Compound	Symmetry	Case	experiment	Method	Result
BaBiAlO4	P21/m	at 300 K	-	DFT-r2SCAN	κ<sub>lat</sub> 1.2 W/m-K; lattice thermal conductivity without isotope scattering 1.2 W/m-K; lattice thermal conductivity κ<sub>L</sub> for 100 nm grains 0.97 W/m-K; lattice thermal diffusivity 0.62 mm²/s; isochoric heat capacity Cv 1.85 MJ/(m³ K); heat-capacity-weighted phonon–phonon linewidth in per cent of frequency 6.2
hexagonal Sr<sub>5</sub>Al<sub>5</sub>Sn intermetallic	P-6m2	-	-	DFT-r2SCAN	bulk modulus K 39 GPa
tetragonal silver iron disulfide (AgFeS<sub>2</sub>)	I-4	-	AgFeS2 (I-42d): volume = 20.62 Å³/atom (diffraction)	r2SCAN+rVV10	volume per atom 20 Å3/atom
orthorhombic Fe<sub>2</sub>Rh<sub>3</sub>Al intermetallic	Cmmm	-	-	DFT-r2SCAN	NN Rh–Al separation 2.57 Å; NN Fe–Rh separation 2.58 Å